r2SCAN+rVV10 gives Tl3Np2PuSe6 (C2/m) a conduction-band effective mass of 5.50 m₀.
LDA predicts that SrNbF6 (Fm-3m) (-1.2% uniaxial strain along [110]) has an average DOS within approximately ±0.2 eV of the Fermi level of 1.643 states/eV per atom, an elastic strain energy of 0.153 meV/atom and a uniaxial tensile stress (negative in compression) of -0.215 GPa.
r2SCAN+rVV10 gives P4/mmm TiAl(001) on Fd-3m LaRu2(100) a work of separation (WoS) of 4.54 J/m2, a shortest film–substrate distance of 2.43 Å and an interfacial contact potential of 0.93 eV.
r2SCAN with HSE06's shift gives amorphous Sb33As29S38 (remark: a learned potential made the glass; this method failed a lab check: Tauc gap, between like materials) a calculated Tauc optical gap of 1.100 eV.
r2SCAN+rVV10 gives Pt(001) on Ta2O5(111) (B-type pentoxide structure) an interface spacing of 1.81 Å.
r2SCAN + SOC gives Rb4P2O7 (P63/mmc, #194) a valence-band spin-splitting energy of 0.00 meV, a linear spin-splitting coefficient for holes of 0.00 eV Å, a spin splitting of the conduction band of 0.00 meV and a conduction-band spin-splitting constant α of 0.00 eV Å.
r2SCAN+U predicts that Ba2InMoO6 (I4/mmm) has a conduction-band effective mass of 2.70 m₀.
r2SCAN predicts that Gd3RuO7 (Cmc21) has a volume per atom of 13.2 Å^3/atom. In experiments on Gd3RuO7 (Cmcm), the volume is 13.11 Å³/atom (diffraction).
r2SCAN gives SrAl4O7 (Pmn21) a Kurtz–Perry effective second-harmonic generation coefficient d_KP of 0.31 pm/V, a d_max for E(2ω) ∥ E(ω) of 0.60 pm/V and a Miller's ratio of 0.067 pm/V.
r2SCAN predicts that BaZnSn (P63/mmc, #194) has a Fermi-level density of states g(E_F) in the presence of SOC of 0.16 per eV per atom.
PBEsol predicts that CaMg2CdO4 (Cmmm, #65) (-3% (001) biaxial strain) has a direction-averaged optical dielectric constant of 4.070 and a static refractive index n(0) averaged over directions of 2.017.
r2SCAN+rVV10 predicts that C7H7Ag2BrO8S (P-1, #2) has an elastic stiffness constant C44 of 5.8 GPa, an elastic stiffness constant C55 of 18.8 GPa, an elastic stiffness constant C66 of 11.7 GPa, an elastic stiffness constant C14 of 1.7 GPa, an elastic stiffness constant C15 of 19.8 GPa and an elastic stiffness constant C16 of -6.2 GPa.